First-principles data

triclinic C16H17IO3 (space group P-1) by r2SCAN+rVV10 -> Vzz(I) 103 ×10²¹ V/m², asymmetry parameter of the electric field gradient at I 0.09, modulus of the iodine nuclear quadrupole coupling e²Qq/h 1720 MHz, frequency of the uppermost I NQR line 515 MHz
VNi15Ge4 (space group P4/mmm) by DFT (r2SCAN) -> energy width ΔE of the hyperbolic window 0.00 eV, average interband ε₂ between 800 and 2500 nm 59
PaTl2Po3 (space group C2/m) by r2SCAN+rVV10 -> nearest-neighbour bond length d(Pa–Po) 3.16 Å, nearest-neighbour bond length d(Tl–Po) 3.37 Å
rhombohedral ordered In0.2Al0.8P (space group R3m) by hybrid DFT (HSE06) -> computed Eg 1.8 eV
tetragonal Mg2TiO4 (space group I4/mmm) by DFT (r2SCAN) -> formation energy per atom -2.7 eV atom⁻¹ [measured: Mg2TiO4 (Fd-3m): formation enthalpy -2164 kJ/mol (298 K)]
monoclinic CaBe2Te3 (space group Cc) by DFT (r2SCAN) -> lattice thermal conductivity along the a axis at 300 K from the Boltzmann transport equation with r2SCAN 2.36 W/m-K, κ_lat,b (300 K, BTE, r2SCAN) 2.27 W/m-K, lattice thermal conductivity κL in the c direction at 300 K from the phonon BTE with the r2SCAN functional 2.97 W/m-K, phonon mean free path at 50% cumulative lattice thermal conductivity at 300 K (BTE, r2SCAN) 60.7 nm, direction-averaged phonon thermal conductivity of the isotopically pure crystal at 300 K from the Boltzmann transport equation with r2SCAN 2.57 W/m-K, 4ph scattering rate Γ_4ph normalised by the total rate for heat-carrying modes at 300 K (BTE with r2SCAN force constants) 5.0 %
GaAl3P4 (space group P-43m), holes by r2SCAN+SOC -> thermoelectric power at 300 K and a carrier density of 1e+18 cm⁻³ 579 μV/K, thermoelectric power at 300 K and a carrier density of 1e+19 cm⁻³ 383 μV/K, thermoelectric power at 300 K and a carrier density of 1e+20 cm⁻³ 198 μV/K, thermoelectric power at 300 K and a carrier density of 1e+21 cm⁻³ 60 μV/K
Pd12Au3In (space group P4/mmm) by DFT (r2SCAN) -> maximum ρλ over the transport axes 9.85 ×10⁻¹⁶ Ω m², spin polarization of the current 3 %
HfPdSb (space group Pnma) by DFT (r2SCAN) -> modulus of rigidity 25.7 GPa, modulus of elasticity 72.7 GPa, Poisson coefficient 0.41, density 11.6 g cm⁻³, bulk modulus under hydrostatic loading 141 GPa, AU 1.8
tetragonal La2IrPtZn (space group P4/nmm) by DFT (r2SCAN) -> L* value 77, redness (a*) 3, CIE b* 2, metric chroma C*ab 4
tetragonal WO3 (space group P4/ncc) by DFT (PBEsol) (remark: doubtful: the cell's symmetry or starting geometry may have kept it from a lower structure) -> cell parameter a 5.337 Å, unit-cell edge length c 7.828 Å, density 6.906 g cm⁻³ [measured: a = 5.288, c = 7.863 Å (diffraction); WO3 (P21/c): density 7.16 g/cm³ (crystalline, approximate)]
monoclinic Ca2Ga2Ge (space group C2/m) by DFT (r2SCAN) -> average interband ε₂ between 800 and 2500 nm 27
ZrIn2Ga (space group I4/mmm) by hybrid DFT (HSE06) -> V/N 21 Å³/atom
rhombohedral Zr2Mo2C3 (space group R-3m) by DFT (r2SCAN) -> cell parameter a 3.181 Å, unit-cell edge length c 31.17 Å, density 7.483 g cm⁻³, average distance from each atom to its closest neighbor 2.202 Å
orthorhombic Ga2Al2N3As (space group Cmm2) by DFT (r2SCAN) -> density 4.804 g cm⁻³, average distance from each atom to its closest neighbor 2.011 Å, cell parameter a 6.674 Å, lattice constant b 6.792 Å, unit-cell edge length c 4.733 Å, average distance from the As site to its 4 nearest neighbors 2.264 Å
rhombohedral La6CoRh2Pt (space group R3) by DFT (r2SCAN) -> mean Bader atomic volume of lanthanum 28.5 Å^3, mean Bader atomic volume of cobalt 25.9 Å^3, mean Bader atomic volume of rhodium 31.3 Å^3, mean Bader atomic volume of platinum 33.5 Å^3